Calculated properties

We ran LDA on 1T-SnSSe (+3% biaxial strain in the (0001) plane, other dimensions held) (remark: without LO-TO splitting) and found that its highest Γ-point phonon frequency is 286 cm^-1. When GdGa2 (P6/mmm) is calculated with r2SCAN, the mass density is 7.72 g/cc, the ΔE vs. competing phases is -81 meV atom⁻¹, the cohesive energy (E_coh) is 3.98 eV atom⁻¹ and the total DOS at the Fermi energy is 0.36 per eV per atom. When K2PdC2 (P-3m1) (+1% uniaxial strain along [0001]) is calculated with PBEsol, the strain energy is 1.907 meV atom⁻¹ and the applied uniaxial stress (σ > 0 for tension) is 2.606 GPa. When Hf2Si (I4/mcm) is calculated with PBEsol, the bulk resistivity at room temperature is 22.3 μΩ·cm. When CuSi2P3 (Imm2) is calculated with PBE, the enthalpy of formation is -0.23 eV atom⁻¹. When HgAs2O6 (P-31m) is calculated with LDA, the enthalpy of formation is -1.33 eV atom⁻¹. We ran HSE06+D3 on zinc-blende aluminum arsenide and found that its V/N is 22.1 Å³ per atom. Experimentally, it has a volume of 22.67 Å³/atom (diffraction). We ran PBE0@PBE on the (110) face of InGaP2 (Pmn2_1) (7.1 Å film) and found that its calculated min. direct gap is 2.235 eV. As measured, bulk Ga0.5In0.5P (alloy, F-43m) has a band gap of 1.98 eV. When MgMn4Se5 (I-4) is calculated with HSE06, the enthalpy of formation is -1.14 eV atom⁻¹. When strontium iodide (Pca2_1) is calculated with r²SCAN+rVV10, the mass density is 4.53 g/cc and the cohesive energy (E_coh) is 3.55 eV atom⁻¹. In experiments on SrI2 (Pbca), the density is 4.55 g/cm³ and the cohesive energy is 224.2 kcal/mol, or 3.241 eV per atom. When L12 LaPd3 is calculated with r2SCAN, the signed spin polarisation of the current (majority +, minority −) is 0.0 %. When ZnAl2 (Immm) is calculated with r2SCAN, the enthalpy of formation is 0.05 eV atom⁻¹. When RbSb3O4I2 (P1) is calculated with HSE06, the calculated direct band gap is 3.34 eV. When SrCaMg2Si2 (Pmc2_1) is calculated with r2SCAN, the mass density is 2.68 g/cc, the ΔE vs. competing phases is 14 meV atom⁻¹ and the cohesive energy (E_coh) is 3.25 eV atom⁻¹. When TaNbB2O8 (I-4m2) is calculated with r2SCAN, the maximum electromechanical coupling coefficient k_t² is 0.0 %, the maximum longitudinal piezoelectric coefficient d33 is 0.1 pC/N, the maximum longitudinal piezoelectric constant e33 is 0.04 C/m2, the maximum effective transverse piezoelectric coefficient e31,f is 0.05 C/m2, the maximum longitudinal piezoelectric voltage coefficient is 0.8 mV m/N and the maximum energy harvesting figure of merit e31,f²/ε is 0.0 GPa. When Na5Li2Mo3O10 (C2/m) is calculated with r2SCAN, the mass density is 4.60 g/cc and the cohesive energy (E_coh) is 4.73 eV atom⁻¹.